Calculations on Ba7SrBi4Rh3IrO20 [#1] with r2SCAN+rVV10 yield an E_hull (compound itself excluded from the hull) of 58 meV per atom. With r2SCAN, we obtain for La2MnN3 [#71] (T/K = 600) a 50% quantile of the κL-weighted phonon frequency distribution for a 100 nm grain size of 111 cm⁻¹ and a 90% quantile of the κL-weighted phonon frequency distribution for a 100 nm grain size of 361 cm⁻¹. With optB88-vdW, we obtain for CsRb4ICl4 [Imm2] (remark: doubtful: it includes the strain energy of another functional's geometry) an excess enthalpy over a mechanical mixture of Immm CsRb4I5 and Immm CsRb4Cl5 of 16.25 meV per atom. With r2SCAN, we obtain for Y5Ni2As [I4/mcm] an As quadrupolar coupling magnitude of 4.50 MHz and a max. NQR freq. (As) of 2.25 MHz. Calculations on V3SiC2 [#194] with r2SCAN yield a total magnetic moment per atom of 0.00 μB per atom. With r2SCAN, we obtain for ZrTaW [#74] a volume of 19.3 Å3/atom. Calculations on the (110) facet of AlCl3 [#12] (outermost layer Cl, subsurface Al) with r2SCAN+rVV10 yield a γ_surf of 0.27 J m⁻². With r2SCAN, we obtain for MgAl2B28 [#1] a bulk-to-shear modulus ratio of 1.05, a longitudinal sound velocity of 13.0 km/s, a transverse elastic wave velocity vt of 8.44 km/s, a mean acoustic wave velocity of 9.26 km/s, a Debye temperature of 1389 K and an amorphous limit of the lattice thermal conductivity of 4.2 W m-1 K-1. Calculations on SrCoOSe [#186] (T/K = 600) with r2SCAN yield a median mean free path (MFP) of heat-conducting phonons of 12 nm, a median group velocity of heat-carrying phonons of 2.2 km/s and a median τ of heat-carrying phonons of 5.1 ps. With PBEsol, we obtain for L21 YCu2In (remark: doubtful: two programs disagree under PBEsol) an intrinsic resistivity at 300 K of 16.4 micro-ohm cm. With r2SCAN, we obtain for Pb2RuF8 [#12] an energy separation to the next valence band of the same spin of 0.65 eV. Calculations on Sr5Sn2As6 [#55] with r2SCAN+rVV10 yield a band center ε_4p − E_VBM of occupied As states of -1.90 eV. Calculations on Rb2PbP2S6 [#166] with r2SCAN shifted to the HSE06 gap + spin-orbit coupling yield an ordinary refractive index at 589 nm of 2.98 and a c-axis refractive index at 589 nm of 3.14. Calculations on rhombohedral NdAlO3 with r2SCAN yield a static dielectric constant ε0 of 23.4. As measured, it has a static permittivity of 22.5. With r2SCAN, we obtain for Tl4CaCdO8 [#160] a reflectivity for light of wavelength 450 nm of 18 %, a reflectivity for light of wavelength 550 nm of 19 %, a reflectivity for light of wavelength 633 nm of 20 % and a reflectivity for light of wavelength 650 nm of 20 %. With DD-RSH-CAM, we obtain for SbOF [P21] a theoretical minimum vertical band gap of 5.558 eV. Calculations on Ca5GaSi2 [I4/mcm] with r2SCAN yield a logarithmic derivative of the magnetic moment with respect to volume of 0.47 and a bulk modulus of elasticity of 38.3 GPa. With r2SCAN, we obtain for YHf2TaO8 [#119] a lowest ω_opt(Γ) (< 0 if imaginary) of -95.88 cm⁻¹, a direction-averaged optical dielectric constant of 4.461, a directionally averaged long-wavelength refractive index of 2.112 and a signed birefringence (nε − nω) of 0.130. Calculations on the (100) facet of CaV4O10 [#39] (outermost layer half a plane of O, subsurface VO) with r2SCAN yield a γ_surf of 0.55 J m⁻². Calculations on InBi2 [#191] with r2SCAN+rVV10 yield a shear elastic modulus of 7.7 GPa, an E of 21.8 GPa, a Poisson's ratio σ of 0.42, a crystallographic density Dx of 9.67 g/cm3, a bulk modulus of elasticity of 48.3 GPa and a universal anisotropy index A^U of 8.4. Calculations on MgPt12In3 [P4/mmm] with r2SCAN yield a shear elastic modulus of 72.0 GPa, an E of 194 GPa, a Poisson's ratio σ of 0.35, a crystallographic density Dx of 17.7 g/cm3, a bulk modulus of elasticity of 216 GPa and a universal anisotropy index A^U of 0.41. Calculations on Ni2ZrAl [#225] with HSE06 yield a spin moment at the Ni site of 0.39 μ_B. Calculations on Li on Zn's site in Mg3ZnS4 [P-43m] (in the growth that favours it most) with r2SCAN with HSE06 band edges yield an E_form (EF at midgap) of 0.15 eV. Calculations on FeGeOS [#29] with r2SCAN yield an energy above hull (E_hull) of 203 meV per atom, an E_coh per atom of 4.34 eV per atom and a crystallographic density Dx of 4.23 g/cm3. With r2SCAN+rVV10, we obtain for an orthorhombic SrCaSi(101)/orthorhombic ZnSiN2(120) stack a work of separation of 2.19 J m⁻², a shortest distance across the interface of 2.38 angstrom and a potential step due to the interface dipole of -1.55 eV. Calculations on PbF2 [Fm-3m] with PBEsol yield a B0 of 77 GPa. As measured, it has a bulk modulus of 63 GPa (at 296 K, from adiabatic elastic data). With HSE06, we obtain for the (110) facet of sinoite (Si2ON2) (outermost layer SiN, subsurface O, from the bulk band edges) a surface EA of 1.16 eV. With r2SCAN, we obtain for K4(O2)6Cl [#204] a volume of 17.2 Å3/atom. Calculations on the (100) surface of Ba2ZnTeO6 [Fm-3m] (ending in half a plane of Ba over O, from the bulk band edges) with HSE06 yield a surface EA of 2.42 eV. With HSE06, we obtain for MgBe2H6 [#72] a theoretical bandgap of 6.28 eV. Calculations on LaBO3 [#40] with r2SCAN yield a principal EFG component Vzz at the La site of -21.0 ×10²¹ V/m², an EFG asymmetry parameter η at the La site of 0.53, a La quadrupolar coupling magnitude of 104 MHz, a max. NQR freq. (La) of 21.7 MHz, a principal EFG component Vzz at the B site of 2.67 ×10²¹ V/m² and an EFG asymmetry parameter η at the B site of 0.01. With r2SCAN, we obtain for NaZnO [#12] a theoretical lowest direct bandgap of 1.13 eV.